Electron affinity
- gadolinium: 20 kJ/mol
- terbium: 13 kJ/mol